Zn5Ca2Ge3 [P-4m2, no. 115] was studied in DFT (r2SCAN), where its hyperbolic bandwidth equals 0.00 eV and its avg. Im ε_inter for λ from 800 to 2500 nm equals 32.

Within r2SCAN with HSE06 band edges, a Na self-interstitial in PtNa2H6 [Fm-3m, no. 225] is found to have a (+/0) thermodynamic transition level above the valence band edge of 4.47 eV and a donor ionization energy (+/0) of 0.13 eV.

In the lab, ZrS (P4/nmm) shows a volume of 19.88 Å³/atom (diffraction). Within MS0, rock-salt ZrS [Fm-3m] is found to have a volume per atom of 17.8 Å^3/atom.

In4Ni2Er5 [Pbam, no. 55] was studied in DFT (r2SCAN), where its ρλ along the worst axis equals 49.5 ×10⁻¹⁶ Ω m².

A neutral C vacancy in Hf4CN3 [C2/m] (48-atom cell) was studied in DFT (PBEsol), where its electronic density of states near the Fermi level (within about 0.4 eV) equals 0.277 states/eV per atom.

MgAgZn3 [P21/m] was studied in DFT (r2SCAN), where its mean Bader charge on magnesium atoms equals 1.56 e, its mean Bader charge on silver atoms equals -0.66 e and its mean Bader charge on zinc atoms equals -0.30 e.

Within r2SCAN+rVV10, InNaRbI6 [P1, no. 1] is found to have a N(EF) with SOC of 0.06 per eV per atom.

Within HSE03, P at the Si position (site 1 of 2) in MoNbSi2C4 [P3m1, no. 156] (site fraction 1/8) is found to have an electronic density of states near the Fermi level (within about 0.4 eV) of 0.344 states/eV per atom.